{"formula": "Y11Rh4In9", "sg": "Cmmm", "xc": "DFT-r2SCAN", "energy above hull [meV/atom]": 0.0, "cohesive energy [eV/atom]": 4.47, "states at Fermi level [per eV per atom]": 0.50, "unenhanced Sommerfeld coefficient [mJ/(mol K²)]": 28.6, "density [g/cm³]": 6.91}
{"formula": "Ta6RuRh", "sg": "I4/mmm", "xc": "DFT-r2SCAN", "energy above hull [meV/atom]": 43, "cohesive energy [eV/atom]": 7.73, "states at Fermi level [per eV per atom]": 0.54, "unenhanced Sommerfeld coefficient [mJ/(mol K²)]": 10.16, "density [g/cm³]": 15.9, "formation energy with spin-orbit coupling [eV/atom]": -0.303}
{"formula": "TbAl4", "sg": "Imma", "xc": "DFT-r2SCAN", "energy above hull [meV/atom]": 13, "states at Fermi level [per eV per atom]": 0.25, "unenhanced Sommerfeld coefficient [mJ/(mol K²)]": 3.00, "density [g/cm³]": 4.70, "measured": "TbAl4 (phase not stated): density 4.661 g/cm³ (X-ray density)"}
{"formula": "ZrPd2Cd", "sg": "Fm-3m", "xc": "DFT-PBEsol", "lowest optical phonon at the zone centre (negative if imaginary) [cm⁻¹]": 102.2, "mean linear thermal expansion coefficient at 300 K [10⁻⁶/K]": 11.83, "mean Grüneisen parameter at 300 K": 2.297, "heat capacity at constant pressure at 300 K [J/(mol K)]": 100.92, "entropy at 298.15 K [J/(mol K)]": 165.72}
{"formula": "Sr2Zn2O2TeSe", "sg": "P3m1", "xc": "DFT-r2SCAN", "vibrational entropy (50 K) [J/(mol K)]": 33.6, "vibrational entropy (100 K) [J/(mol K)]": 97.6, "vibrational entropy (200 K) [J/(mol K)]": 197.6, "vibrational entropy (298 K) [J/(mol K)]": 267.2, "vibrational entropy (600 K) [J/(mol K)]": 400.0, "vibrational entropy (1000 K) [J/(mol K)]": 500.0}
{"formula": "BaPdAl4", "sg": "Cmcm", "xc": "DFT-r2SCAN", "energy above hull [meV/atom]": 138, "cohesive energy [eV/atom]": 3.80, "states at Fermi level [per eV per atom]": 0.32, "unenhanced Sommerfeld coefficient [mJ/(mol K²)]": 4.50, "density [g/cm³]": 4.58}
{"formula": "ordered K0.75Na0.25LaO2", "sg": "Pmm2", "xc": "r²SCAN, harmonic", "ratio of the lowest phonon gap's upper edge to its lower (1 if there is no gap) by r2SCAN": 1, "zero-point energy by r2SCAN [meV per atom]": 40.0, "vibrational entropy at 298 K by r2SCAN [J/(mol K)]": 117.6}
{"formula": "La2Rh5Zn2Bi", "sg": "P4/mbm", "xc": "DFT-r2SCAN", "energy above hull [meV/atom]": 58, "cohesive energy [eV/atom]": 4.63, "states at Fermi level [per eV per atom]": 0.37, "unenhanced Sommerfeld coefficient [mJ/(mol K²)]": 8.7, "density [g/cm³]": 10.33, "formation energy with spin-orbit coupling [eV/atom]": -0.588}
{"formula": "Yb2CdO2(SO4)", "sg": "P-1", "xc": "DFT-r2SCAN", "energy above hull [meV/atom]": 215, "cohesive energy [eV/atom]": 4.76, "states at Fermi level [per eV per atom]": 0.88, "unenhanced Sommerfeld coefficient [mJ/(mol K²)]": 20.7, "density [g/cm³]": 6.66, "formation energy with spin-orbit coupling [eV/atom]": -2.257}
{"formula": "Ni3PtN", "sg": "Pm-3m", "xc": "DFT-r2SCAN", "energy above hull [meV/atom]": 42, "cohesive energy [eV/atom]": 4.92, "states at Fermi level [per eV per atom]": 1.09, "unenhanced Sommerfeld coefficient [mJ/(mol K²)]": 12.85, "density [g/cm³]": 11.92, "formation energy with spin-orbit coupling [eV/atom]": -0.027}
{"formula": "Fe3Co4Al", "sg": "P4/mmm", "xc": "DFT-r2SCAN", "vibrational entropy (50 K) [J/(mol K)]": 4.8, "vibrational entropy (100 K) [J/(mol K)]": 36.0, "vibrational entropy (200 K) [J/(mol K)]": 119.2, "vibrational entropy (298 K) [J/(mol K)]": 185.6, "vibrational entropy (600 K) [J/(mol K)]": 316.8, "vibrational entropy (1000 K) [J/(mol K)]": 416.8}
{"formula": "HfV2N2", "sg": "Immm", "xc": "PBEsol+DMFT", "electronic heat capacity coefficient γ [mJ/(mol K²)]": 10.035}
{"formula": "ordered YAgTe1.5Se0.5", "sg": "Cm", "xc": "r²SCAN+rVV10", "vibrational entropy (50 K) [J/(mol K)]": 35.6, "vibrational entropy (100 K) [J/(mol K)]": 82.4, "vibrational entropy (200 K) [J/(mol K)]": 144.0, "vibrational entropy (298 K) [J/(mol K)]": 182.4, "vibrational entropy (600 K) [J/(mol K)]": 251.2, "vibrational entropy (1000 K) [J/(mol K)]": 302.0}
{"formula": "La2Ga2Se", "sg": "R-3m", "xc": "r²SCAN+rVV10", "energy above hull [meV/atom]": 0.0, "cohesive energy [eV/atom]": 4.89, "states at Fermi level [per eV per atom]": 0.35, "unenhanced Sommerfeld coefficient [mJ/(mol K²)]": 4.15, "density [g/cm³]": 6.44}
{"formula": "D022 HfGa3", "sg": "I4/mmm", "xc": "DFT-r2SCAN", "energy above hull [meV/atom]": 0.0, "cohesive energy [eV/atom]": 4.13, "states at Fermi level [per eV per atom]": 0.24, "unenhanced Sommerfeld coefficient [mJ/(mol K²)]": 2.24, "density [g/cm³]": 9.59, "formation energy with spin-orbit coupling [eV/atom]": -0.412, "measured": "formation enthalpy -169 kJ/mol (by direct synthesis calorimetry)"}
{"formula": "ilmenite-type CuVO3", "sg": "R-3", "xc": "DFT-r2SCAN", "bulk modulus at 0 K [GPa]": 156, "bulk modulus at 300 K [GPa]": 148, "heat capacity at constant pressure at 300 K [J/(mol K)]": 99.5, "specific heat at 300 K [J/(g K)]": 0.612}
{"formula": "Y4Zr2Sn3N3", "sg": "C2/c", "xc": "DFT-r2SCAN", "energy above hull [meV/atom]": 124, "cohesive energy [eV/atom]": 5.62, "states at Fermi level [per eV per atom]": 0.30, "unenhanced Sommerfeld coefficient [mJ/(mol K²)]": 8.5, "density [g/cm³]": 6.63, "formation energy with spin-orbit coupling [eV/atom]": -1.286}
{"formula": "Sc3Ir2Co (010)", "sg": "Cmmm", "case": "6.7-Å-thick slab", "xc": "PBEsol+DMFT", "electronic heat capacity coefficient γ [mJ/(mol K²)]": 25.794}
{"formula": "Y2Ni2S5", "sg": "Cmc21", "xc": "PET-OMat, harmonic, on a structure that the potential relaxed and DFT didn't", "ratio of the lowest phonon gap's upper edge to its lower (1 if there is no gap) by a learned potential": 1, "zero-point energy by a learned potential [meV per atom]": 35.8, "vibrational entropy at 298 K by a learned potential [J/(mol K)]": 271.8}
{"formula": "RhNi", "sg": "P4/mmm", "xc": "PET-OMAD-S (machine-learned potential)", "entropy at 298.15 K [J/(mol K)]": 58.58}
{"formula": "Ba2AgAlS4", "sg": "P21/c", "xc": "r²SCAN+rVV10", "vibrational entropy (50 K) [J/(mol K)]": 44.0, "vibrational entropy (100 K) [J/(mol K)]": 112.0, "vibrational entropy (200 K) [J/(mol K)]": 214.4, "vibrational entropy (298 K) [J/(mol K)]": 284.8, "vibrational entropy (600 K) [J/(mol K)]": 417.6, "vibrational entropy (1000 K) [J/(mol K)]": 517.6}
{"formula": "Hf3RuPd2", "sg": "P4/mmm", "xc": "DFT-r2SCAN", "energy above hull [meV/atom]": 55, "cohesive energy [eV/atom]": 6.29, "states at Fermi level [per eV per atom]": 0.56, "unenhanced Sommerfeld coefficient [mJ/(mol K²)]": 7.98, "density [g/cm³]": 13.28, "formation energy with spin-orbit coupling [eV/atom]": -0.694}
{"formula": "Sc4InSbN2", "sg": "P-6m2", "xc": "DFT-r2SCAN", "energy above hull [meV/atom]": 138, "cohesive energy [eV/atom]": 5.20, "states at Fermi level [per eV per atom]": 0.48, "unenhanced Sommerfeld coefficient [mJ/(mol K²)]": 9.04, "density [g/cm³]": 5.42, "formation energy with spin-orbit coupling [eV/atom]": -1.375}
{"formula": "Ca2Ga2O2Se3", "sg": "P-3m1", "xc": "r²SCAN+rVV10", "isochoric heat capacity (50 K) [J/(mol K)]": 49.5, "isochoric heat capacity (100 K) [J/(mol K)]": 119.7, "isochoric heat capacity (200 K) [J/(mol K)]": 180.0, "isochoric heat capacity (298 K) [J/(mol K)]": 199.8, "isochoric heat capacity (600 K) [J/(mol K)]": 216.9, "isochoric heat capacity (1000 K) [J/(mol K)]": 221.4}